Calculated properties

Q: What does r²SCAN give for CsSnF3 (R3c) (remark: without LO-TO splitting)?
A: The highest zone-center phonon is 479 cm-1.

Q: What does GGA-PBEsol give for Ca2N (R-3m) (+1.5% biaxial strain in the (0001) plane, other dimensions held) (remark: without LO-TO splitting)?
A: The highest zone-center phonon is 390 cm-1.

Task: estimate the r²SCAN result for Pr₃Sc₂Ga₃O₁₂ garnet (remark: without LO-TO splitting).
Answer: highest zone-center phonon 710 cm-1

Q: What does GGA-PBEsol give for YRu₂Si₂ (I4/mmm) (remark: without LO-TO splitting)?
A: The highest zone-center phonon is 403 cm-1.

Q: What does PET-OMAD-S (machine-learned potential) give for geikielite (MgTiO₃) (R3̄) (under 5 GPa) (remark: without LO-TO splitting)?
A: The highest zone-center phonon is 715 cm-1.
In experiments on MgTiO3 (R-3) at ambient pressure, the highest zone-centre phonon is 714 cm⁻¹ (powder, 293 K, Raman spectroscopy).

Q: What does r²SCAN give for Mg(N₃)₂ (Pnnm) (remark: without LO-TO splitting)?
A: The highest zone-center phonon is 2316 cm-1.

Q: What does GGA-PBEsol give for alpha-AlF₃ (ε_biax = +3% in the (0001) plane) (remark: without LO-TO splitting)?
A: The highest zone-center phonon is 701 cm-1.

Q: What does r²SCAN give for hexagonal WC (P6̄m2) (remark: without LO-TO splitting)?
A: The highest zone-center phonon is 618 cm-1.

Q: What does LDA give for Al3P2N (P3m1) (remark: without LO-TO splitting)?
A: The highest zone-center phonon is 683 cm-1.

Q: What does r²SCAN give for hexagonal TaB₂ (ε_biax = -2% in the (112̄0) plane) (remark: without LO-TO splitting)?
A: The highest zone-center phonon is 868 cm-1.

Task: estimate the GGA-PBEsol result for AlB2-type MoB₂ (under 15 GPa) (remark: without LO-TO splitting).
Answer: highest zone-center phonon 903 cm-1

Task: estimate the BLYP result for YP (Fm-3m) (remark: without LO-TO splitting).
Answer: highest zone-center phonon 210 cm-1

Task: estimate the PET-MAD-S 1.6 (machine-learned potential) result for hcp Re (P63/mmc) (+1.5% biaxial strain in the (10-10) plane) (remark: without LO-TO splitting).
Answer: highest zone-center phonon 118 cm-1

Q: What does r²SCAN give for Ir₂CuAl (P3m1) (remark: without LO-TO splitting)?
A: The highest zone-center phonon is 346 cm-1.

Task: estimate the MACE-MPA-0 (machine-learned potential) result for ScGa₂YN₄ (Cmmm) (remark: without LO-TO splitting).
Answer: highest zone-center phonon 645 cm-1

Q: What does GGA-PBEsol give for cubic BAs (F-43m) (remark: without LO-TO splitting)?
A: The highest zone-center phonon is 695 cm-1.
Measurements on it find a highest zone-centre phonon of 698 cm⁻¹ (zinc blende, single crystal, 294 K, Raman spectroscopy).

Q: What does PET-OMAD-S (machine-learned potential) give for ordered Mg₀.₅Cd₀.₅Se (P3m1) (remark: without LO-TO splitting)?
A: The highest zone-center phonon is 267 cm-1.

Task: estimate the r²SCAN result for Ca₂PdTiO₆ (P2₁/m) (remark: without LO-TO splitting).
Answer: highest zone-center phonon 787 cm-1

Task: estimate the MACE-MPA-0 (machine-learned potential) result for Ti₂Cd (I4/mmm) (ε_biax = +0.8% in the (001) plane) (remark: without LO-TO splitting).
Answer: highest zone-center phonon 264 cm-1

Q: What does GGA-PBEsol give for LaYO₃ (P3m1) (remark: without LO-TO splitting)?
A: The highest zone-center phonon is 492 cm-1.

Q: What does r²SCAN give for LiAlBr₄ (Cmcm) (remark: without LO-TO splitting)?
A: The highest zone-center phonon is 430 cm-1.

Task: estimate the GGA-PBE result for rock salt RbBr (Fm3̄m) (remark: without LO-TO splitting).
Answer: highest zone-center phonon 76 cm-1
Experiment gives RbBr (Fm-3m) a highest zone-centre phonon of 88 cm⁻¹ (film, far-infrared transmission).

Task: estimate the r²SCAN result for Ti₂HfCN₂ (I4/mmm) (remark: without LO-TO splitting).
Answer: highest zone-center phonon 635 cm-1

Q: What does PET-OMat-S+D3(BJ) (machine-learned potential) give for MgZn₂SeTe₂ (I4̄m2) (remark: without LO-TO splitting)?
A: The highest zone-center phonon is 306 cm-1.